Computed values

NdCrS3 (space group Pnma, No. 62); DFT-HSE06 (remark: 4f levels left out); calculated bandgap energy 1.01 eV
MgHg2Se3 (space group Imm2); GW (G0W0 from r2SCAN); calculated bandgap energy 1.09 eV
C6H7N3O3 (space group P2_1/c, No. 14), biaxially strained by +1.6% in the (001) plane; DFT-r2SCAN; calculated bandgap energy 3.42 eV
Sc2FeRuIn2 (space group Amm2, No. 38), uniaxial strain ∥ [100]: +3.6%, transverse dimensions constant; DFT-HSE06 (remark: doubtful: the k-points may have missed a band edge, or a crossing of bands); calculated bandgap energy 0.68 eV
MgNi2F6 (space group P-31m, No. 162); r2SCAN+U; calculated bandgap energy 5.29 eV
KBe2F5 (space group C2, No. 5); DFT-HSE06; calculated bandgap energy 9.74 eV
Ca3Zr4As3 (space group P4/nmm, No. 129); DFT-r2SCAN; calculated bandgap energy 0.00 eV
silicon diphosphate (SiP2O7) (space group P6_3/m, No. 176); DFT-r2SCAN; calculated bandgap energy 6.98 eV
BaIn2O4 (space group I4/mmm, No. 139), lattice parameters set to SrIn2O4 values; HSE06+D3(BJ); calculated bandgap energy 2.43 eV [measured: unstrained BaIn2O4 (monoclinic, P21/c): band gap 2.8 eV (powder, diffuse reflectance)]
Hg3TeS2 (space group C2); DD-r2SCANH; calculated bandgap energy 2.19 eV
trirutile-type nickel tantalate, structure optimized with r2SCAN+U; G0W0 from HSE06 with spin-orbit coupling; calculated bandgap energy 4.81 eV
stannite copper cadmium tin selenide; DFT-HSE06; calculated bandgap energy 0.72 eV [measured: band gap 0.94 eV (stannite, direct)]